Simulation summary

- Sn2ScY (space group Pmc21, no. 26): r2SCAN meta-GGA electronic DOS at the Fermi energy 0.47 per eV per atom
- Ta3B4 (space group Immm): r2SCAN meta-GGA superconducting gap Δ 0.046 meV, London penetration depth λL 38 nm, coherence length 2600 nm, Sommerfeld constant γ including the electron-phonon factor (1 + λ) 5.4 mJ/(K² mol of formula units), density of states at the Fermi level for both spins 0.24 per eV per atom, ωp 6.1 eV
- double perovskite ReMgBa2O6, (1 1 0) surface, outermost layer 2 O, subsurface Ba2MgReO2: r2SCAN meta-GGA surface relaxation Δz of the outer O atoms (relative to the slab center, outward positive) -0.13 angstrom
- CsN2H5 (space group Pnma, no. 62), P substituting for N, 4c site (0.14, 0.25, 0.38), in equilibrium with the host's decomposition products: r2SCAN with HSE06 band edges formation energy at the VBM for charge state +1 -0.39 eV, formation energy at the VBM for charge state 0 0.55 eV
- Co2FeB (space group Pnma, no. 62): r2SCAN meta-GGA spectral bandwidth of optical hyperbolicity 0.00 eV, chroma C* 3, L* 81, CIELAB red–green component 0.00, b* color value (+ yellow, − blue) 3, lowest plasma energy Ep over electric-field directions 2.80 eV
- Ir4RuNi (space group Pmmm, no. 47): r2SCAN meta-GGA magnetization M 0.00 μ_B/atom
- ULi3N3 (space group P-31m, no. 162): HSE06 hybrid DFT theoretical min. direct gap 3.11 eV, theoretical Eg (with SOC) 2.41 eV, volumetric mass density 6.27 g/cm³, ΔE vs. competing phases 164 meV per atom
- ThO2 (space group Fm-3m, no. 225): r2SCAN meta-GGA volume per atom 14.7 Å³ per atom [measured: volume = 14.63 Å³/atom (diffraction)]
- BaAl4O7 (space group Pmn21): r2SCAN meta-GGA mean onsite force constant of the barium atoms 60 N/m, mean onsite force constant of the aluminum atoms 474 N/m, mean onsite force constant of the oxygen atoms 293 N/m
- TaHoCa2O6 (space group P21/c, no. 14), calculated at 600 K: r2SCAN meta-GGA ω at 50% κph accumulation 58 cm-1, ω at 90% κph accumulation 289 cm-1
- Fe2DyBaO5 (space group Pmma, no. 51): r2SCAN+U Vzz(Ba) 7.92 ×10²¹ V/m², EFG asymmetry parameter η at the Ba site 0.22, Ba quadrupolar coupling magnitude 45.2 MHz, highest Ba NQR frequency 22.8 MHz
- Ga2Ir3Mg3B (space group P-62m, no. 189): r2SCAN meta-GGA ρλ figure of merit along the worst transport axis 40.6 ×10⁻¹⁶ Ω m²
- PdTl2Cl3Br (space group Amm2, no. 38): r2SCAN meta-GGA hole effective mass (harmonic mean over directions) 0.589 m_e
- CaRu2Ge2 (space group I4/mmm), dilute Nb solute: r2SCAN meta-GGA (remark: it replaces Ge; with a chemical potential of -1.0 eV for the replaced atom) dissolution energy from the elemental solute 0.40 eV
- RuNi2Ti (space group P4/mmm, no. 123): r2SCAN meta-GGA ρλ figure of merit along the worst transport axis 10.8 ×10⁻¹⁶ Ω m², current spin polarisation P -16 %
- K3Si(NO3)F6 (space group P63/mmc), holes: HSE06 with spin–orbit coupling (remark: The holes are so heavy that they may hop rather than move in bands, which the calculation assumes) Seebeck coefficient at room temperature and a carrier concentration of 1e+18 cm⁻³ 694 uV/K, Seebeck coefficient at room temperature and a carrier concentration of 1e+19 cm⁻³ 495 uV/K, Seebeck coefficient at room temperature and a carrier concentration of 1e+20 cm⁻³ 297 uV/K, Seebeck coefficient at room temperature and a carrier concentration of 1e+21 cm⁻³ 102 uV/K
- α-Al2O3, Zr substituting for Al adjacent to Zn substituting for Al: r2SCAN meta-GGA (remark: Zn_Al–Zr_Al(-3) has rearranged away from the named sites; some electrons of Zn_Al–Zr_Al(-3) may be the host's own) metastable (-3/-2) CTL above the VBM 7.00 eV
- SrCa2Ti2O7 (space group I4/mmm): r2SCAN meta-GGA E_f -3.39 eV/atom
- Pt2NiV (space group I4/mmm, no. 139): r2SCAN with spin–orbit coupling magnetocrystalline anisotropy K 1.38 MJ/m³, magnetocrystalline anisotropy energy 0.47 meV per magnetic atom
- Mg4Pt3AuGa2 (space group C2), +1% biaxial strain in the (001) plane: PET-OMAD-S (machine-learned potential) ΔE vs. the undeformed cell 1.583 meV per atom, mean in-plane normal stress in the tension-positive convention 1.422 GPa
- Si0.53125Ge0.46875/silicon heterojunction on Si(001): HSE06 with spin–orbit coupling conduction band discontinuity ΔEc (positive if higher in Si) -0.165 eV, valence band discontinuity ΔEv (positive if higher in Si0.53125Ge0.46875) 0.489 eV, theoretical Eg(Si0.53125Ge0.46875) 0.799 eV, theoretical Eg(Si) 1.12 eV
- silicon(111) [Fd-3m] covered by rubidium auride (110) [Pm-3m]: r2SCAN+rVV10 with HSE06 band edges valence band discontinuity ΔEv (positive if higher in RbAu) 0.236 eV, conduction band discontinuity ΔEc (positive if higher in RbAu) -0.699 eV
- Ba5Pb3Cl (space group C2/m): r2SCAN meta-GGA mean atoms-in-molecules (AIM) charge on Ba 1.19 e, mean atoms-in-molecules (AIM) charge on Pb -1.69 e, mean atoms-in-molecules (AIM) charge on Cl -0.90 e
- alpha-quartz SiO2, F substituting for O adjacent to B substituting for Si: HSE06 hybrid DFT (remark: B_Si–F_O(-2) has rearranged away from the named sites) (-2/0) CTL above the VBM 7.24 eV, (-2/0) CTL below the CBM 0.54 eV